Computed values

Compound, Symmetry, Case, Method, Remark, Result, experimental value
Ta₅Cr₄Ru, "P4/mmm, No. 123", -, DFT-r2SCAN, -, mean Bader basin volume (Ta) 15.6 Å³; mean Bader basin volume (Cr) 13.3 Å³; mean Bader basin volume (Ru) 18.3 Å³, -
CrFePt₁₄, "P4/mmm, No. 123", -, DFT-r2SCAN, -, states at the Fermi level 1.20 per eV per atom, -
PbGe₈Si₃, "P3m1, No. 156", at 4 GPa, vdW-DF2, -, lowest optical phonon at the zone centre (negative if imaginary) 26.70 cm⁻¹, -
AgMgGaTe₃, "Cm, No. 8", -, r2SCAN+rVV10, -, volume 31.4 Å³ per atom, -
ZnBe₃Se₄(310) surface, "P-43m, No. 215", "outermost layer Zn (out of ZnBeSe₂), subsurface Se (out of Be₂Se₂), ZnBeSe (out of ZnBeSe₂), BeSe₂ (out of Be₂Se₂) and ZnBeSe₂, from the bulk band edges", DFT-HSE06, -, surface electron affinity 1.96 eV, -
amorphous W58Co27Ta15, -, -, DFT-r2SCAN, a learned potential made the glass, density 16.5 g/cm³, -
barium carbonate, "Pmmn, No. 59", "O interstitial, optimal growth conditions for forming the defect", r2SCAN with HSE06 band edges, further charges may be stable, formation energy with Fermi level at valence band top (charge 0) 3.50 eV; formation energy with Fermi level at valence band top (charge -1) 5.56 eV; formation energy with Fermi level at valence band top (charge -2) 7.88 eV, -
YRh2B2C, I4/mmm, -, DFT-r2SCAN, -, highest mode slope 7.4 cm-1/GPa; highest mode Gruneisen parameter 1.24; least Gruneisen parameter of modes from 50 cm-1 1.24; bulk modulus 214 GPa, -
brownmillerite Sr₂Mn₂O₅, "Ima2, No. 46", -, r2SCAN+U, -, magnetic moment 0.44 μB per atom, -
K₂CoSiO₄, "Pca2₁, No. 29", -, r2SCAN+U, -, electron effective mass 0.60 electron masses, -
Cu₅Zn₂Al₂, "C2/m, No. 12", -, DFT-r2SCAN, -, shear modulus 41.4 GPa; Young's modulus 113 GPa; Poisson ratio 0.36; density 7.42 g/cm³; hydrostatic bulk modulus 137 GPa; universal anisotropy index 29, -
BaYCuTe2Se, Cmcm, Mg on Y's site, r2SCAN+rVV10 with HSE06 band edges, -, transition level above valence band (0/-1) 0.03 eV; transition level below conduction band (0/-1) 1.24 eV, -
Sr₂CoF₆, "P2₁/c, No. 14", -, DFT-HSE06, -, electronic permittivity 2.18; refractive index 1.48; birefringence 0.027; reflectance below the gap 0.037; electronic polarisability 8.92 Å³ per formula unit, -
orthorhombic dinickel germanide, -, "Ge 3d core-level photoemission, reference: germanium, in space group 227", DFT-r2SCAN, -, binding energy from the Fermi level 29.05 eV; binding energy shift -0.31 eV; initial state part of the shift 0.03 eV; screening part of the shift -0.34 eV, -
Fe₂CoPt₂Ni, "P4mm, No. 99", -, r2SCAN+rVV10, -, magnetic moment 1.61 μB per atom, -
C₈H₁₄INO₂Si, "P2₁, No. 4", -, r2SCAN+rVV10, -, "electrons per atom (filled shells, C 2p) 2.9; band centre from the valence band top (filled shells, C 2p) -5.29 eV; electrons per atom (filled shells, O 2p) 4.5; band centre from the valence band top (filled shells, O 2p) -5.00 eV; electrons per atom (filled shells, I 5p) 5.7; band centre from the valence band top (filled shells, I 5p) -0.18 eV", -
anatase (titanium dioxide), -, (001) plane strained biaxially by +0.8%, GFN1-xTB (tight binding), -, volume 10.2 Å³ per atom, unstrained TiO2 (I41/amd): volume 11.36 Å³/atom (diffraction)
cesium neptunate, "I4/mmm, No. 139", -, DFT-HSE06, -, theoretical band gap 3.32 eV, -
NiAuSn₂(10-10) surface, "P-3m1, No. 164", spin-restricted, DFT-r2SCAN, -, work function 4.48 eV, -
Au₂Ag₃In, "P-6m2, No. 187", -, DFT-PBEsol, -, lowest optical phonon at the zone centre (negative if imaginary) 29.41 cm⁻¹; resistivity from phonons at 300 K (in the basal plane) 5.631 μΩ cm; resistivity from phonons at 300 K (along c) 5.312 μΩ cm; electron-phonon coupling constant λ 0.253; electrons' mean free path at 300 K 21.55 nm, -
Na₂ScPuO₆, "R-3, No. 148", -, DFT-r2SCAN, -, nearest neighbours (Pu–O) 1.99 Å; nearest neighbours (Sc–O) 2.10 Å; nearest neighbours (Na–O) 2.36 Å, -
amorphous Si70N13O9H8 at 2.172 g/cm³, -, -, r2SCAN with HSE06's shift, a learned potential made the glass; this method failed a lab check: refractive index, refractive index at 633 nm 3.391, -
Ti₇Bi, "I4/mmm, No. 139", -, DFT-r2SCAN, -, theoretical band gap with spin-orbit coupling 0.00 eV, -
LaNiRhSbP, "P4/nmm, No. 129", -, DFT-HSE06, -, theoretical band gap with spin-orbit coupling 0.00 eV, -
YAgSb₂, "P4/nmm, No. 129", -, DFT-r2SCAN, -, wavelength (dip in reflectance) 510 nm; reflectance (dip in reflectance) 44 %, -
InAl3Sb4, I-42m, -, DFT-HSE06, -, theoretical smallest direct gap 1.673 eV, -
LaRhIn, "P-62m, No. 189", -, DFT-r2SCAN, -, electron phonon coupling lambda 0.78; three lowest branches share of lambda 29 %; superconducting temperature 3.3 K; superconducting temperature anisotropic 3.3 K; superconducting temperature by McMillan's formula 3.5 K; superconducting temperature by Allen and Dynes formula 3.6 K, -
C₁₃H₁₃NO₃S, "P-1, No. 2", -, r2SCAN+rVV10, -, formation energy -0.19 eV per atom, -
Zn₂C, "P6₃/mmc, No. 194", -, HISS, -, lowest optical phonon at the zone centre (negative if imaginary) -37.36 cm⁻¹, -
ordered Sn₀.₅Si₀.₅P, "I-42d, No. 122", at the lattice parameters of ZnSiP₂, DFT-r2SCAN, -, density of states within about 0.2 eV of the Fermi level 0.544 states/eV per atom, -
Sn2Te3, P1, +1% biaxial strain in the (001) plane, DFT-HSE06, -, theoretical band gap 0.68 eV, -
TaRuOsAl, "F-43m, No. 216", -, DFT-r2SCAN, -, absorption of a small sphere in water (400 to 700 nm) 4.1 μm²/μm³; absorption of a small sphere in water (700 to 1350 nm) 0.74 μm²/μm³, -